Calculated properties

With r²SCAN+D4, we obtain for Ga1 Ge1 I5 (space group P-1) a density of 4.44 g/cm³ and an energy above competing phases of 40 meV/atom. Calculations on Al (+1.5% (001) biaxial strain) with PBE+D4 (remark: doubtful: the k-mesh, or the interpolation on it, may be too coarse) yield a volume of 16 Å³/atom. As measured, unstrained Al (Fm-3m) has a volume of 16.60 Å³/atom (diffraction). With r2SCAN meta-GGA, we obtain for ScZn (space group Fd-3m) a density of states within about 0.2 eV of the Fermi level of 1.447 states/eV per atom, a mean Fermi velocity of 2.076 10⁵ m/s, a Drude plasma energy (mean over directions) of 3.568 eV and a resistivity times mean free path, ρλ (mean over directions) of 11.78 10⁻¹⁶ Ω m². With PET-OMAD-S+D3(BJ) (machine-learned potential), we obtain for BeTe (space group F-43m) a mean lattice thermal conductivity at 300 K of 100.0 W/(m K) and a mean lattice thermal conductivity at 300 K with a single isotope of each element of 180.0 W/(m K). With DFT (PBE), we obtain for MgCNi3 (space group Pm-3m) (+2% biaxial strain in the (001) plane, other dimensions held) a density of states within about 0.2 eV of the Fermi level of 0.895 states/eV per atom, an energy relative to the unstrained cell of 10.83 meV/atom and a mean in-plane stress, positive in tension of 7.444 GPa. With PET-OMAD-S (machine-learned potential), we obtain for Ca1 Mg3 O4 (space group Pm-3m) a volume of 11 Å³/atom. With PET-OMAD-S (machine-learned potential), we obtain for Ba1 F4 Pb1 (space group P4/mmm) a volume of 18 Å³/atom. Calculations on Al1 Cs1 O4 Ti1 (space group F-43m) with r2SCAN meta-GGA yield a formation energy of -3.1 eV/atom. With r2SCAN meta-GGA, we obtain for Sr3PbS4 (space group P4/mmm) (remark: or more) an electron mass in the heaviest direction of 50 mₑ. Calculations on Mg2 O3 Zn1 (space group I4/mmm) (+0.75% (001) biaxial strain) with rigid-ion Morse (force field) yield an energy relative to the unstrained cell of 1.046 meV/atom and a mean in-plane stress, positive in tension of 2.340 GPa. With Boltzmann equation in PET-MAD (on a structure that the potential relaxed and DFT didn't), we obtain for B2 O6 Tl1 Y1 (space group R-3) (temperature: 300) a mean lattice thermal conductivity at 300 K by the Boltzmann equation in a learned potential of 6.00 W/(m K), a lattice thermal conductivity in its best direction at 300 K by the Boltzmann equation in a learned potential of 6.00 W/(m K), a lattice thermal conductivity in its worst direction at 300 K by the Boltzmann equation in a learned potential of 5.90 W/(m K), a ratio of the best direction's lattice thermal conductivity to the worst's at 300 K by the Boltzmann equation in a learned potential of 1.01, a mean lattice thermal conductivity with one isotope of each element at 300 K by the Boltzmann equation in a learned potential of 6.00 W/(m K) and a mean width of the phonons, as a share of their frequency, at 300 K by the Boltzmann equation in a learned potential of 1.7 %. With DFT (PBEsol), we obtain for Ag1 Au1 (space group P3m1) a resistivity from phonons at 300 K (in the basal plane) of 2.281 μΩ cm, a resistivity from phonons at 300 K (along c) of 3.481 μΩ cm, an electron-phonon coupling constant λ of 0.168 and an electrons' mean free path at 300 K of 36.28 nm. With r²SCAN+rVV10, we obtain for Y2CuTe3I (space group P3m1) a density of 5.62 g/cm³, an energy above competing phases of 58 meV/atom and a cohesive energy of 4.38 eV/atom. Calculations on AgCuSi (space group P63/mmc) with DFT (PBE) yield a volume of 15 Å³/atom. With DFT (PBE), we obtain for c-BAs a highest zone-centre vibration of the computed cell of 714.1 cm⁻¹, a Poisson's ratio (Hill average) of 0.140, a longitudinal speed of sound in a polycrystal of 7.662 km/s, a transverse speed of sound in a polycrystal of 4.958 km/s and an elastic Debye temperature of 672.1 K. Experimentally, it has a Poisson's ratio of 0.22 (cubic) and a Debye temperature of 800 K (zincblende). Calculations on Co15 Lu2 Zn2 (space group R-3m) with r2SCAN meta-GGA yield a volume of 13 Å³/atom.